Computed values

crystal & symmetry & system & theory & remark & result & measured \\
\hline
Rb4HCl2 & No. 166 & - & r²SCAN+rVV10 & - & volumetric mass density 2.49 g/cm^3; formation energy with respect to competing phases 35 meV per atom; energy of cohesion 2.52 eV atom⁻¹; density of states at the Fermi level 0.12 per eV per atom & - \\
CsCrH3 & No. 140 & - & r²SCAN+rVV10 & - & average electron effective mass 1.13 m_e & - \\
LiBa2CuTe4 & No. 115 & - & r2SCAN meta-GGA & - & energy width ΔE of the transparent range above the lowest plasmon resonance 0.00 eV; width of the hyperbolic energy window 1.46 eV; C* 14; color coordinate L* 48; colour coordinate a* 3; yellowness (b*) -13 & - \\
TiVF6 & No. 148 & transition: Curie & r²SCAN+U fit to orders, mean field & - & mean-field TC from exchange constants fitted to the energies of magnetic configurations 89 K & - \\
Tl2CdHfSe4 & No. 121 & - & DD-r²SCANH with spin-orbit coupling & - & calculated bandgap 1.8 eV & - \\
Sb2Se2Te & No. 166 & two-dimensional (2D) nanosheet, layer count 2 & PBE+D3(BJ) & - & cleavage energy 0.4 J m⁻² & - \\
HfNi4As2 & No. 136 & - & r²SCAN+rVV10 & - & volumetric mass density 10.36 g/cm^3; energy of cohesion 5.16 eV atom⁻¹; density of states at the Fermi level 0.83 per eV per atom & - \\
WSTe & - & antimony substitutional on tellurium (Sb_Te) in a sheet, dopant: Sb, 14.3% & HSE06 hybrid DFT & doubtful & cell spin magnetic moment 0.500 μB; largest single-site spin moment (m_max) 0.090 μB & - \\
ordered WS0.5Se1.5 & No. 156 & iron substitutional on tungsten (Fe_W) (next to 6 Se), dopant: Fe, 12.5% & rev-vdW-DF2 & - & cell spin magnetic moment 2.003 μB; largest single-site spin moment (m_max) 1.827 μB & - \\
B2 ScPt & No. 221 & - & r2SCAN meta-GGA & - & volume 18 A^3/atom & volume = 17.48 Å³/atom (diffraction) \\
FeRhSb & No. 216 & double counting: fixed, kelvin: 600 & PBEsol+DMFT at 600 K with a fixed double counting & - & magnetic-ion character at the poorer band edge in DMFT, set to 0 if gapless or if a wide band determines the gap 0.0 % & - \\
Ti2RuCu & P4/mmm & - & DFT (PBEsol) & without LO-TO splitting & highest phonon wavenumber at q = 0 (without LO–TO splitting) 321 cm^-1 & - \\
Mo2Ni2Cu2AlIr & No. 47 & superlattice period 2 + 2 & DFT (PBEsol) & - & density of states N(E) averaged over approximately EF ± 0.4 eV 0.998 states/eV per atom & - \\
CdAg5In2 & No. 139 & - & DFT (PBEsol) & - & formation enthalpy 0.0 eV atom⁻¹ & - \\
KAgBr4 & I4/mcm & - & r²SCAN+rVV10 & - & magnetic moment per atom 0.0 μB per atom & - \\
rock-salt SrSe & Fm-3m & -0.75% uniaxial strain along [001] & optB86b-vdW & - & directionally averaged hole effective mass (harmonic mean) 0.418 m_e; strain energy 0.616 meV per atom; uniaxial tensile stress (negative in compression) -0.823 GPa & - \\
ordered Mg0.25Zn0.75S & No. 215 & - & PET-OMAD-S (machine-learned potential) & - & volume 20 A^3/atom & - \\
Y2Sc3AlN6 & No. 156 & (0001) biaxial strain, ε = +1.5% & DFT-LDA & - & strain energy 7.066 meV per atom; ⟨σ∥⟩ (tension positive) 6.621 GPa & - \\
Pb3Mg4TiO12 & No. 1 & - & G0W0 from r²SCAN & - & calculated QP gap at the G0W0 level 2.97 eV & - \\
K3BiF6 & R3 & - & HSE06 hybrid DFT & - & formation enthalpy -2.7 eV atom⁻¹ & - \\
δ1-LiZnPO4 & - & - & r2SCAN meta-GGA & - & volumetric mass density 3.37 g/cm^3; formation energy with respect to competing phases -21 meV per atom; energy of cohesion 4.88 eV atom⁻¹ & - \\
ordered W0.5Mo0.5O3 & No. 31 & two-dimensional (2D) nanosheet, layer count 2 & rev-vdW-DF2 & - & cleavage energy 0.3 J m⁻² & - \\
Li2O & No. 225 & +1.5% [001]/[110] shear strain & DFT (PBEsol) & - & lowest zone-center optical phonon frequency (negative if imaginary) 431.8 cm^-1 & - \\
pentlandite-type Co8RuS8 & - & - & r2SCAN meta-GGA & - & volumetric mass density 5.81 g/cm^3; formation energy with respect to competing phases 17 meV per atom; energy of cohesion 4.45 eV atom⁻¹; density of states at the Fermi level 0.33 per eV per atom & - \\
LiMgAlAs2 & P-4m2 & - & r²SCAN+rVV10 & - & formation enthalpy -0.6 eV atom⁻¹ & - \\
VTaC2 & No. 166 & - & DFT (PBE) & - & density of states N(E) averaged over approximately EF ± 0.4 eV 0.435 states/eV per atom & - \\
La2Co2I & No. 194 & - & r2SCAN meta-GGA & - & formation enthalpy -0.6 eV atom⁻¹ & - \\
B1 TaC & - & under biaxial strain of +1.6% in the (001) plane, other dimensions fixed & DFT (PBEsol) & without LO-TO splitting & highest phonon wavenumber at q = 0 (without LO–TO splitting) 565 cm^-1 & - \\
zinc-blende AlP & F-43m & -1.6% biaxial strain in the (110) plane & PET-OMAD-S (machine-learned potential) & - & lowest zone-center optical phonon frequency (negative if imaginary) 440.3 cm^-1; lattice thermal conductivity (κxx + κyy + κzz)/3 at 300 K 86.95 W/mK; isotopically pure lattice thermal conductivity κ_pure at 300 K, averaged over x, y and z 86.95 W/mK & unstrained AlP (zincblende, F-43m): thermal conductivity = 90 W/(m K) (298 K) \\
fcc Pt & - & 10 GPa & WC & - & density of states N(E) averaged over approximately EF ± 0.2 eV 1.710 states/eV per atom; ⟨vF⟩ 4.492 10⁵ m/s; Drude ħω_p (rms average over x, y and z) 9.091 eV; direction-averaged ρλ 3.396 10⁻¹⁶ Ω m² & Pt (fcc, Fm-3m) at ambient pressure: plasma energy = 5.15 eV (optical) \\
ordered Sn0.125Si0.875 & No. 38 & (001) biaxial strain, ε = -1% & CHGNet 0.3.0 (machine-learned potential) & - & strain energy 0.802 meV per atom; ⟨σ∥⟩ (tension positive) -0.581 GPa & - \\
BeB2Se4 & I-42m & - & HSE06 hybrid DFT & - & calculated minimum direct energy gap 2.18 eV & - \\